Within r2SCAN, Re5Co3H (space group P3m1) is found to have an atomic volume of 11.9 A^3/atom.

trigonal V2C (vanadium hemicarbide) (space group P-3m1, #164) was studied in r2SCAN, where its atomic volume equals 10.8 A^3/atom. In the lab, V2C (Pbcn) shows a volume of 10.99 Å³/atom (diffraction).

Within r2SCAN, NaAu2Al (space group P63/mmc) is found to have an atomic volume of 19.1 A^3/atom.

Within r2SCAN, orthorhombic Ba(OCN)I (space group Pnma, #62) is found to have an atomic volume of 23.9 A^3/atom. Experiment gives Ba(OCN)I (Pnma) a volume of 23.53 Å³/atom (298 K, diffraction).

Within vdW-DF-C09, spinel dimagnesium silicate (7.5 GPa) is found to have an atomic volume of 9.2 A^3/atom. Measurements on Mg2SiO4 (Fd-3m) at ambient pressure find a volume of 9.36 Å³/atom (diffraction).

Within PBE, NaCl-type scandium monophosphide is found to have an atomic volume of 18.8 A^3/atom. In experiments on it, the volume is 18.74 Å³/atom (diffraction).

Within r2SCAN, tetragonal Hf2Ta5Ag (space group P4/mmm, #123) is found to have an atomic volume of 18.9 A^3/atom.

hexagonal hafnium diboride was studied in PBE, where its atomic volume equals 10.0 A^3/atom. When HfB2 (P6/mmm) is measured, the volume is 9.90 Å³/atom (diffraction).

tetragonal LiSrH2F (space group P4mm, #99) was studied in r2SCAN, where its atomic volume equals 11.0 A^3/atom.

Within r2SCAN, cubic Hf6TlBi (space group Fm-3m, #225) is found to have an atomic volume of 22.0 A^3/atom.

tetragonal In2AlClF4 (space group P4/mmm, #123) was studied in r²SCAN+rVV10, where its atomic volume equals 16.8 A^3/atom.

Within LDA, trigonal Mg3Lu2Sc (space group P-3m1, #164) is found to have an atomic volume of 23.0 A^3/atom.

Within r2SCAN, hexagonal TiVB (space group P-62m, #189) is found to have an atomic volume of 11.6 A^3/atom.

Within r²SCAN+U, KMnI3 (space group Pnma) is found to have an atomic volume of 36.7 A^3/atom.

Within r²SCAN+D4, rhombohedral bismuth triselenide is found to have an atomic volume of 29.4 A^3/atom. When it is measured, the volume is 28.38 Å³/atom (diffraction).

tetragonal Cd(BH4)2 (cadmium tetrahydroborate) (space group I4_1/acd, #142) was studied in r²SCAN+rVV10, where its atomic volume equals 8.7 A^3/atom.

rhombohedral PdCoOS (space group R3m, #160) (uniaxial [0001] strain of +2.4%) was studied in PBEsol, where its atomic volume equals 12.6 A^3/atom.

tetragonal MoTc2Si2 (space group I4mm, #107) was studied in PBEsol, where its atomic volume equals 13.3 A^3/atom.

tetragonal K2CaF4 (space group I4/mmm, #139) was studied in r2SCAN, where its atomic volume equals 18.5 A^3/atom.

Within r²SCAN+U, tetragonal Na3UF8 (space group I4/mmm, #139) is found to have an atomic volume of 13.1 A^3/atom.

tetragonal YRuSiH (space group P4/nmm, #129) was studied in r2SCAN, where its atomic volume equals 14.9 A^3/atom.

cubic BeMoO4 (beryllium molybdate) (space group F-43m, #216) was studied in LDA, where its atomic volume equals 19.0 A^3/atom.

Within LDA, tetragonal titanium dihydride (6 GPa) is found to have an atomic volume of 6.6 A^3/atom. Experimentally, TiH2 (I4/mmm) at ambient pressure has a volume of 7.25 Å³/atom (diffraction).

LiCN (space group Pnma) was studied in PBE, where its atomic volume equals 18.3 A^3/atom. Experiment gives LiCN (Pnma) a volume of 17.69 Å³/atom (diffraction).

Within PBEsol, LiSrVO4 (space group I-4) is found to have an atomic volume of 13.4 A^3/atom.

Within PET-OMAD-S (machine-learned potential), tetragonal ordered Zn0.5Cd0.5Se (space group P-4m2, #115) is found to have an atomic volume of 25.1 A^3/atom.

CaB5As (space group P4mm) was studied in r2SCAN, where its atomic volume equals 13.2 A^3/atom.

Mo3Ir (space group P-6m2) was studied in RPBE, where its atomic volume equals 15.8 A^3/atom.

L10 AuCu (space group P4/mmm) was studied in EAM (force field), where its atomic volume equals 14.4 A^3/atom. As measured, AuCu (P4/mmm) has a volume of 14.39 Å³/atom (diffraction).

cubic TiCu4Sn (space group F-43m, #216) was studied in r²SCAN+rVV10, where its atomic volume equals 13.8 A^3/atom.

Within HSE06, tetragonal MgSnN2 (magnesium tin nitride) (space group I-42d, #122) is found to have an atomic volume of 13.8 A^3/atom.

Ba2SeS (space group P4/mmm) was studied in PET-OMAD-S (machine-learned potential), where its atomic volume equals 33.6 A^3/atom.